## BaCo2P2O8 (space group R-3, no. 148), for T = 300 K
r2SCAN+U results
lattice thermal conductivity: 3.9 W/(m K)
isotopically pure lattice thermal conductivity: 3.9 W/(m K)
lattice thermal conductivity in 100 nm grains: 3.0 W/(m K)
lattice thermal diffusivity: 1.7 mm²/s
isochoric heat capacity: 2.34 MJ/(m³ K)
heat capacity weighted anharmonic linewidth percent of frequency: 2.1

## fcc Au(110) on cubic ZnSe2(110), lattice match 4
r2SCAN+rVV10 with HSE06 band edges results
remark: this method failed a lab check: a barrier's change between two metals on one substrate
electron barrier: 0.945 eV
hole barrier: 0.708 eV

## ReAcTl2O6 (space group C2/m, no. 12)
DFT (r2SCAN) results
volume: 16.4 Å³ per atom

## PtY8As3Se4 (space group R-3m, no. 166)
DFT (r2SCAN) results
volume: 24.5 Å³ per atom

## LaIn (space group Pmma)
DFT (r2SCAN) results
interband ε2 (0.5 eV): 60
interband ε2 (0.75 eV): 52
interband ε2 (1 eV): 46
interband ε2 (1.25 eV): 36
interband ε2 (1.5 eV): 29
interband ε2 (2 eV): 24

## Ta5EuK2O15 (space group Pbam, no. 55)
DFT (r2SCAN) results
volume: 13.4 Å³ per atom
expt.: Ta5EuK2O15 (P4/mbm): volume = 13.16 Å³/atom (diffraction)

## YSmK2S4 (space group P2/m, no. 10)
hybrid DFT (HSE06) results
remark: 4f levels left out
theoretical band gap: 3.20 eV

## non-crystalline B-N-Si-C (27 at.% N, 18 at.% Si and 6 at.% C, balance B, 2.467 g/cc)
r2SCAN+rVV10 results
remark: a learned potential made the glass
Cahill-Pohl minimum thermal conductivity at 300 K: 1.7 W/(m K)
Cahill-Pohl minimum thermal conductivity at high temperature: 2.7 W/(m K)
longitudinal speed of sound: 10.3 km/s
transverse speed of sound: 6.04 km/s

## Bi3In2Mg2 (space group P-1, no. 2)
r2SCAN+rVV10 results
mean Bader charge (Mg): 1.50 e
mean Bader charge (In): 0.16 e
mean Bader charge (Bi): -1.10 e

## SnAu3P7 (space group P21/m, no. 11)
r2SCAN + SOC results
remark: The undoped crystal's own electrons and holes change the coefficient by 10 μV/K or more up to 10¹⁹ per cm³ at 300 K, up to 10²⁰ at 600 K and up to 10²⁰ at 900 K, and the second set's often at heavier doping and lower temperature too. Those values, of which some even have their sign reversed, hang on the gap, and on giving electrons and holes the same relaxation time. r2SCAN usually makes a gap too narrow. HSE06 gives these bands a gap of 0.47 eV
undoped carriers of each sign (300 K): 1.2e+18 per cm³
undoped carriers of each sign (600 K): 1.2e+19 per cm³
undoped carriers of each sign (900 K): 3.4e+19 per cm³

## SrBa2S3 (space group Immm, no. 71)
DFT (PBEsol) results
volume: 30.0 Å³ per atom

## BeZn4S5 (space group I-4m2, no. 119), (1110) surface, BeZn4S5 termination above BeZn4S5, from the bulk band edges
hybrid DFT (HSE06) results
surface ionization energy: 6.74 eV

## ordered In0.5Ga0.25Al0.25As (space group Cm, no. 8)
DFT (PBEsol) results
lowest optical phonon at the zone centre (negative if imaginary): 45.82 cm⁻¹

## NbCoO4 (space group C2/m, no. 12), Co antisite on the Nb site
r2SCAN with HSE06 band edges results
transition level above valence band (-1/-2): 2.39 eV
transition level below conduction band (-1/-2): 0.97 eV

## MoRb3N3 (space group Cmcm, no. 63)
hybrid DFT (HSE06) results
theoretical least direct gap: 2.22 eV
theoretical band gap with spin-orbit coupling: 2.17 eV

## CuPr18Cs17S36 (space group Amm2, no. 38)
HSEsol results
volume: 30.7 Å³ per atom